Simulation summary

compound; space group; case; theory; remark; result; experimental value
Fe2VS3; P21/m; -; r2SCAN+rVV10; -; "energy above the ground-state hull 78 meV per atom; atomization energy per atom 4.73 eV/atom; volumetric mass density 4.04 g/cm3"; -
K5AuO2I2; Pbam; -; r2SCAN+rVV10; -; computed min. direct gap (incl. SOC) 2.51 eV; -
HfNb2Zn; P4/mmm; -; r²SCAN; -; density of states at the Fermi level 0.73 per eV per atom; -
Cs(100) surface; Fm-3m; outermost layer Cs, subsurface Cs; r²SCAN; -; WF 1.97 eV; Cs (Im-3m): work function = 1.93 eV (average value)
Li2CaSiO4; I-42m; -; an estimate of Ce³⁺'s light (PBEsol ΔSCF and a learned potential's force constants); -; "predicted Stokes shift ΔS of the Ce³⁺ activator 0.19 eV; estimated FWHM of each of the two Ce³⁺ emission bands at room temperature 181 meV"; -
SrMg2Au2; P4/mmm; -; r²SCAN; -; Fermi-level DOS including spin-orbit effects 0.41 per eV per atom; -
In2Si2O7; C2/m; P on Si's site, in the growth that favours it most; r2SCAN with HSE06 band edges; -; formation energy for E_F in the middle of the band gap -1.06 eV; -
Sr1.5Ba1.5GeO; Pnma; statistically disordered mixed crystal; r2SCAN+rVV10; -; "ΔH_mix 16.8 meV per atom; regular solution parameter Ω 0.112 eV per shared site; volumetric mass density 5.06 g/cm3; volume expansion relative to Vegard's rule 0.3 %"; -
MgRh2Cu; P4/mmm; -; r²SCAN; -; "main component V_zz of the EFG tensor at Mg -0.24 ×10²¹ V/m²; EFG asymmetry parameter η at the Mg site 0.00; Mg quadrupolar coupling magnitude 1.18 MHz; highest-frequency Mg NQR line 0.353 MHz; main component V_zz of the EFG tensor at Rh 1.63 ×10²¹ V/m²; EFG asymmetry parameter η at the Rh site 0.88"; -
MgPt6In; P4/mmm; -; r²SCAN; -; "real part ε_1 of the complex permittivity for 633 nm light 4.0; ε″(633 nm) 31"; -
Sr3WN4; Pmn21; -; r²SCAN; signs depend on the cell's orientation; "linear electrooptic coefficient r33 (electronic only) 1.85 pm/V; linear electrooptic coefficient r23 (electronic only) -1.08 pm/V; linear electrooptic coefficient r13 (electronic only) -1.10 pm/V; linear electrooptic coefficient r51 (electronic only) -1.09 pm/V; linear electrooptic coefficient r42 (electronic only) -1.06 pm/V"; -
ErRh2B2C; I4/mmm; -; r²SCAN; -; "absorption cross section per unit volume of a small sphere in water from 400 to 700 nm 16 μm²/μm³; absorption cross section per unit volume of a small sphere in water from 700 to 1350 nm 6.5 μm²/μm³"; -